Simulation summary

Calculations on K4BeSb2 (R-3m) with PET-OMat-S (machine-learned potential) yield a volume per atom of 41 Å³/atom.

Calculations on BaMg2Cd2 (P4/nmm) with r2SCAN meta-GGA yield a density of 4.61 g/cm3, an E<sub>compound</sub> − E<sub>competing</sub> phases of 56 meV per atom, a cohesive energy (E<sub>coh</sub>) of 1.71 eV per atom and a density of states at the Fermi energy of 0.74 per eV per atom.

Calculations on HgO<sub>2</sub>Sr (R-3m, No. 166) with r2SCAN meta-GGA yield a theoretical Kane energy E<sub>P</sub> of the lowest direct interband transition of 0.00 eV.

Calculations on BiKO<sub>6</sub>Ti<sub>2</sub> (Imm2, No. 44) with r2SCAN meta-GGA yield a volume per atom of 14 Å³/atom.

Calculations on delta-AlHO<sub>2</sub> (Pmn2<sub>1</sub>, No. 31) with GGA-PBE yield an effective mass of electrons of 0.38 mₑ.

With RPBE, we obtain for Ca<sub>3</sub>F<sub>16</sub>Li<sub>8</sub>Mg (P4/nmm, No. 129) (compare: mixture) a GGA-RPBE atomic volume of 11.62 Å³/atom and an energy of formation E<sub>f</sub> at the RPBE level of -3.183 eV per atom.

With PBEsol+DMFT at 600 K with J = 0.4 eV, paramagnetic, we obtain for MnO<sub>3</sub>Tc (R-3, No. 148) (j: 0.4, double counting: following, kelvin: 600) a DMFT-calculated electronic gap of the paramagnet of 1.1 eV, a maximum persistent local magnetic moment along one axis in the paramagnetic state (DMFT) of 4.7 Bohr magnetons and a maximum root-mean-square z component of the instantaneous local moment in DMFT of 4.77 Bohr magnetons.

Calculations on CaPb3Te4 (Pm-3m) with PET-OMAD, quasi-harmonic to first order (on a structure that the potential relaxed and DFT didn't) yield an average linear thermal expansion coefficient at 300 K (machine-learning potential) of 18.2 10⁻⁶/K, an average Grüneisen parameter at 300 K from a machine-learning potential of 1.74, a linear thermal expansion coefficient along the a axis at 300 K from a machine-learning potential of 18.2 10⁻⁶/K, a b-axis CTE at 300 K (ML potential) of 18.2 10⁻⁶/K and a coefficient of linear thermal expansion parallel to c at 300 K (machine learning force field) of 18.2 10⁻⁶/K.

Calculations on InPb (R-3m, No. 166) with GGA-PBEsol yield a logarithmically averaged phonon energy ħω_log of 5.1 meV, a London magnetic penetration depth of the defect-free crystal of 34 nm, an intrinsic coherence length ξ<sub>0</sub> of 179 nm, a superconducting gap variation over the Fermi surface of 31 % and a λ⟨ω²⟩ of 46 meV².

Calculations on CdMgP<sub>2</sub>Zn (P3m1, No. 156) with r2SCAN meta-GGA yield a static k value of 19.

With r2SCAN meta-GGA, we obtain for CuPdPtZn (F-43m, No. 216) a shear modulus of elasticity of 64 GPa and a modulus of elasticity of 171 GPa.

With r2SCAN meta-GGA, we obtain for Cu<sub>3</sub>GaHfSe<sub>4</sub> (P-43m, No. 215) a theoretical E<sub>gap</sub> of 1.7 eV.

With r2SCAN meta-GGA, we obtain for In<sub>7</sub>Na<sub>2</sub>Ni<sub>3</sub> (P-3m1, No. 164) a density of 6.52 g/cm3, an E<sub>compound</sub> − E<sub>competing</sub> phases of 36 meV per atom, a cohesive energy (E<sub>coh</sub>) of 2.93 eV per atom and a density of states at the Fermi energy of 0.41 per eV per atom.

With r2SCAN+rVV10, we obtain for LiMg<sub>3</sub>NbO<sub>6</sub> (C2, No. 5) a total magnetic moment per atom of 0.0 Bohr magnetons per atom.

With DFT-LDA, we obtain for rock-salt CaTe (at a pressure of 0.5 GPa) a volume per atom of 30 Å³/atom. When CaTe (Fm-3m) at ambient pressure is measured, the volume is 31.93 Å³/atom (diffraction).

With r2SCAN meta-GGA, we obtain for CsF<sub>3</sub>Pb (Pnma, No. 62) a density of 5.93 g/cm3 and a cohesive energy (E<sub>coh</sub>) of 3.93 eV per atom. In experiments on CsF3Pb (Pm-3m), the density is 6 g/cm³.